Simulation summary

At the r2SCAN meta-GGA level, orthorhombic YCoGa4 (space group Pmma, orthorhombic) shows a colour CIELAB (L*) of 80, a colour CIELAB (a*) of 1, a colour CIELAB (b*) of 0.00 and a colour CIELAB (C*) of 1. According to DFT (PBEsol), Ca2SnO4 (space group Pbam) (+3% biaxial strain in the (001) plane) has a lowest optical phonon at the zone centre (negative if imaginary) of 98.45 cm⁻¹. At the r2SCAN meta-GGA level, monoclinic Li6Yb(BO3)3 (space group P2_1/c, monoclinic) shows a volume of 9.7 Å³ per atom. Measurements on it find a volume of 9.71 Å³/atom (diffraction). At the r2SCAN meta-GGA level, rhombohedral HgHfCl6 (space group R-3, rhombohedral) (uniaxial strain ε = +1.5% along [0001]) shows a lowest optical phonon at the zone centre (negative if imaginary) of 43.24 cm⁻¹, a mean electronic relative permittivity of 4.089, a long-wavelength refractive index (mean over directions) of 2.022 and a birefringence (extraordinary less ordinary index) of 0.068. At the r2SCAN meta-GGA level, Ba7Y3O2 (space group Cmmm) (remark: doubtful: it relaxed to a cell whose proportions differ from the given one's by over 8%) shows a density of states within about 0.4 eV of the Fermi level of 1.438 states/eV per atom, a shear modulus (Hill average) of 6.78 GPa, a Young's modulus (Hill average) of 17.66 GPa, a Poisson's ratio (Hill average) of 0.303, a longitudinal speed of sound in a polycrystal of 2.320 km/s and a transverse speed of sound in a polycrystal of 1.234 km/s. At the r²SCAN shifted to the HSE06 gap + SOC level, rhombohedral CsRb2Np3O12 (space group R-3m, rhombohedral) shows a refractive index at long wavelengths of 2.03, an electronic permittivity of 4.14, a refractive index at 589 nm of 2.17, a birefringence at long wavelengths of 0.135, a birefringence at 589 nm of 0.258 and an onset of direct absorption at 1 per μm of 2.62 eV. According to HSE06 hybrid DFT, TaW2N3 (space group R32) has a density of states within about 0.2 eV of the Fermi level of 0.392 states/eV per atom, a shear modulus (Hill average) of 208.6 GPa, a Young's modulus (Hill average) of 533.6 GPa, an elastic constant C11 of 688.0 GPa, an elastic constant C12 of 209.4 GPa and an elastic constant C13 of 266.0 GPa. At the GLLB-SC level, tetragonal ordered Zn2AsI0.5Br0.5 (space group I-4, tetragonal) shows a computed smallest direct gap of 2.200 eV. At the B3LYP level, α-WB (space group I41/amd) shows an isotropic shear modulus of 199 GPa, an isotropic Young's modulus of 500 GPa, an isotropic Poisson's ratio of 0.257, an elastic constant C11 of 567 GPa, an elastic constant C12 of 230 GPa and an elastic constant C13 of 231 GPa. When WB (β, orthorhombic Bf CrB-type, Cmcm) is measured, the Young's modulus is 608 GPa. At the r²SCAN+rVV10 level, AsTeCl (space group P3m1) shows a highest phonon frequency of 262 cm-1, a highest longitudinal phonon frequency at gamma of 257 cm-1, a mean phonon frequency of 124 cm-1, a Debye temperature of the mean phonon frequency of 238 K, a widest phonon gap of 0 cm-1 and a zero point energy of 23.0 meV/atom. According to r²SCAN+rVV10, monoclinic Cs4AgAuSb2 (space group C2/m, monoclinic) has a field gradient Vzz (Cs) of -4.70 ×10²¹ V/m², a field gradient's asymmetry (Cs) of 0.18, a quadrupole coupling size (Cs) of 0.389 MHz, a highest NQR line (Cs) of 0.083 MHz, a field gradient Vzz (Ag) of -21.3 ×10²¹ V/m² and a field gradient's asymmetry (Ag) of 0.07. At the DFT (PBEsol) level, orthorhombic Nb3SbO8F4 (space group Pmm2, orthorhombic) shows a computed band gap of 1.99 eV.